First-principles data

Calculations on B$_{9}$BaNaO$_{15}$ (space group R3c, rhombohedral) with HSE06 yield a calculated least direct gap of 7.31 eV and a calculated band gap with spin-orbit coupling of 7.31 eV.
With r2SCAN+rVV10 shifted to the HSE06 gap, we obtain for Rb3Pb2US6 (space group C2/m) a calculated onset above band gap of 0.44 eV, an onset of direct absorption at 10 per μm of 3.11 eV, a direct absorption at 589 nm of 0.00 per μm and an efficiency of an ideal solar cell 0.5 μm thick by direct absorption of 8.3 %.
Calculations on FK$_{5}$La$_{4}$O$_{16}$Si$_{4}$ (space group I$\bar{4}$, tetragonal) with r2SCAN yield a largest shear thickness coupling k2 of 0.1 %, a largest clamped film e31f of 0.17 C/m² and a largest harvesting figure of 0.25 GPa.
With r2SCAN+SOC, we obtain for Ta2Co3Ni2 (space group C2/m) a spin magnetisation of 0.39 T.
Calculations on As$_{2}$Ni$_{8}$Pt (space group Cm, monoclinic) with r2SCAN yield a mean Bader basin volume (Ni) of 10.7 Å³, a mean Bader basin volume (Pt) of 17.7 Å³ and a mean Bader basin volume (As) of 14.0 Å³.
With r2SCAN+rVV10, we obtain for P$_{2}$PtS$_{6}$ (space group C2, monoclinic) a hole mass (along b) of 1.2 m_e, a hole mass (at 5° from the normal to the bc plane) of 1.4 m_e and a hole mass (at 5° from c) of 4.2 m_e.
Calculations on K$_{2}$Np$_{2}$Se$_{5}$ (space group Cmce, orthorhombic) with r2SCAN+rVV10 yield an electrons per atom (filled shells, K 3p) of 6.0, an electrons per atom (filled shells, Np 6d) of 2.3, an electrons per atom (filled shells, Np 5f) of 4.0 and an electrons per atom (filled shells, Se 4p) of 4.6.
Calculations on Ag$_{3}$Al$_{2}$Zn (space group Imma, orthorhombic) with r2SCAN yield a plasma frequency of 6.79 eV, a rms Fermi velocity of 10.1 ×10⁵ m/s, a resistivity times mean free path of 12.2 ×10⁻¹⁶ Ω m², a lowest plasma frequency of 6.18 eV, a highest plasma frequency of 7.25 eV and a resistivity times mean free path along best axis of 11.0 ×10⁻¹⁶ Ω m².
Calculations on orthorhombic Si$_{2}$N$_{2}$O(110) on top of orthorhombic Ca$_{2}$Ga$_{2}$O$_{5}$(010) with r2SCAN+rVV10 yield a work of separation of 2.41 J/m², a shortest distance across of 1.63 Å and an interface dipole of 1.13 eV.
With r2SCAN shifted to the HSE06 gap, we obtain for B$_{2}$CsO$_{6}$Ta (space group Pmn2$_{1}$, orthorhombic) a refractive index at long wavelengths of 1.76, an electronic permittivity of 3.09, a refractive index at 589 nm of 1.79, a birefringence at long wavelengths of 0.027, a birefringence at 589 nm of 0.035 and a Abbe number of 38.
Calculations on P-6m2 MoC(10-10) on C2/m As2Te3(100) with r2SCAN+rVV10 with HSE06 band edges (remark: this method failed a lab check: a barrier's change between two metals on one substrate) yield an electron barrier of 0.42 eV and a hole barrier of 0.24 eV.
Calculations on AlAu$_{6}$Ti (space group C2/m, monoclinic) with r2SCAN yield a plasma frequency of 2.90 eV, a rms Fermi velocity of 4.21 ×10⁵ m/s, a resistivity times mean free path of 27.2 ×10⁻¹⁶ Ω m², a lowest plasma frequency of 2.33 eV, a highest plasma frequency of 3.25 eV and a resistivity times mean free path along best axis of 21.0 ×10⁻¹⁶ Ω m².
Calculations on B$_{2}$F$_{10}$GdH (space group P2$_{1}$/m, monoclinic) with r2SCAN yield a bulk over shear modulus of 2.13, a longitudinal sound speed of 4.58 km/s, a transverse sound speed of 2.46 km/s, a mean sound speed of 2.75 km/s, a Debye temperature of 362 K and a minimum lattice thermal conductivity of 1.0 W/(m K).
Calculations on TiCu3Au2 (space group P63/mmc) with r2SCAN yield an energy of formation of -0.08 eV per atom.
Calculations on the (V$_{B}$ + Be$_{B}$) complex in h-BN (space group P6$_{3}$/mmc, hexagonal) with HSE06 (remark: Be_B–v_B(0) can rearrange into a lower defect; Be_B–v_B(0) has rearranged away from the named sites; Be_B–v_B can rearrange into a lower defect; v_B can rearrange into a lower defect) yield a binding energy (positive if they attract) (Be_B(0) + v_B(0) → Be_B–v_B(0)) of 2.35 eV.
Calculations on CdClHO (space group P6$_{3}$mc, hexagonal) with r2SCAN and r2SCAN+rVV10 yield a static permittivity of 7.8.
With HSE06, we obtain for CsF$_{3}$Mg (space group P6$_{3}$/mmc, hexagonal) a volume of 18.4 Å³ per atom.
Calculations on a W$_{Ti}$ center in HfN$_{4}$TiZr$_{2}$ (space group P$\bar{6}$m2, hexagonal) (1 in 4) with r2SCAN yield a lattice constant a of 3.109 Å, a lattice constant c of 10.82 Å, a mean distance from the doped site to its 6 nearest neighbours of 2.174 Å and a change in volume per atom of -0.013 %.
Calculations on the (010) orthorhombic NdRhIn2 surface (space group Cmcm) with r2SCAN yield a work function of 3.20 eV.
With HSE06, we obtain for a C$_{N}$ center in N$_{3}$ScW (space group R3c, rhombohedral) (remark: further charges may be stable) a transition level above valence band (+3/-1) of 1.84 eV and a transition level below conduction band (+3/-1) of 0.60 eV.
Calculations on the (10$\bar{1}$0) face of AlPd$_{2}$Sr (space group R$\bar{3}$m, rhombohedral) (10.0 Å film) with r2SCAN+rVV10 yield a work function of 3.38 eV.
With r2SCAN, we obtain for BeGeMgO$_{4}$ (space group I$\bar{4}$, tetragonal) a distance to the next valence band of 0.16 eV.
Calculations on K$_{3}$Mn$_{2}$O$_{8}$ (space group R$\bar{3}$m, rhombohedral) with PBEsol yield a volume of 15.3 Å³ per atom.
With HSE06, we obtain for ordered Ta$_{0.5}$Nb$_{0.5}$As (space group Imm2, orthorhombic) (+2.4% biaxial strain in the (001) plane) a calculated band gap of 0.00 eV.
Calculations on Ba$_{2}$InS$_{5}$Ti (space group Cmc2$_{1}$, orthorhombic) (at 300 K) with r2SCAN+rVV10 yield a lattice thermal conductivity within one 100 nm grain (a) of 1.8 W/(m K), a lattice thermal conductivity within one 100 nm grain (b) of 0.74 W/(m K) and a lattice thermal conductivity within one 100 nm grain (c) of 0.94 W/(m K).
With r2SCAN, we obtain for Cs$_{3}$O$_{6}$PaPb$_{2}$ (space group P$\bar{3}$m1, trigonal) an electron density of states mass of 5.0 m_e, an effective density of conduction states at 300 K of 2.8e+20 per cm³, a distance to the next conduction band of 0.33 eV, a hole mass of 2.0 m_e, a hole density of states mass of 6.2 m_e and an effective density of valence states at 300 K of 3.9e+20 per cm³.
Calculations on Al$_{5}$Fe$_{6}$V (space group C2/m, monoclinic) with r2SCAN yield a field gradient Vzz (V) of 0.85 ×10²¹ V/m², a field gradient's asymmetry (V) of 0.99, a quadrupole coupling size (V) of 1.07 MHz and a highest NQR line (V) of 0.205 MHz.
With HSE06, we obtain for the (010) face of ordered Ge$_{0.3125}$Si$_{0.6875}$ (space group P1, triclinic) (top layer Ge, then Ge, Si and Si, from the bulk band edges) a surface ionization energy of 4.86 eV.
Calculations on BaS3O9 (space group P21) with r2SCAN (remark: signs depend on the cell's orientation) yield an ions' part of the Pockels coefficient (r22) of 1.60 pm/V, an ions' part of the Pockels coefficient (r32) of -2.15 pm/V, an ions' part of the Pockels coefficient (r43) of -1.29 pm/V, an ions' part of the Pockels coefficient (r61) of 1.24 pm/V, an ions' part of the Pockels coefficient (r12) of 0.53 pm/V and an ions' part of the Pockels coefficient (r41) of -0.77 pm/V.
With HSE06, we obtain for ClNTh (space group P4/nmm, tetragonal) a calculated least direct gap of 4.00 eV, a calculated band gap with spin-orbit coupling of 3.62 eV and a calculated least direct gap with spin-orbit coupling of 3.92 eV. In the lab, ClNTh (P4/nmm) shows a band gap of 3.79 eV (UV-vis diffuse reflectance).
Calculations on Ag$_{2}$La$_{8}$Pd (space group C2/m, monoclinic) with r2SCAN yield a unscreened plasma energy of free electrons of 2.32 eV, a least unscreened plasma energy over polarisations of 2.09 eV, a lowest plasmon of 11.00 eV, a plasmonic quality −ε1/ε2 at 633 nm of 0.62, a sunlight absorbed by an opaque piece of 34 % and a daylight through a 10 nm film of 25 %.
With r2SCAN, we obtain for C$_{2}$HfS$_{2}$Ti$_{3}$ (space group P3m1, trigonal) a plasma frequency of 2.67 eV, a rms Fermi velocity of 4.34 ×10⁵ m/s, a resistivity times mean free path of 32.7 ×10⁻¹⁶ Ω m², a lowest plasma frequency of 2.18 eV, a highest plasma frequency of 2.88 eV and a resistivity times mean free path along best axis of 28.1 ×10⁻¹⁶ Ω m².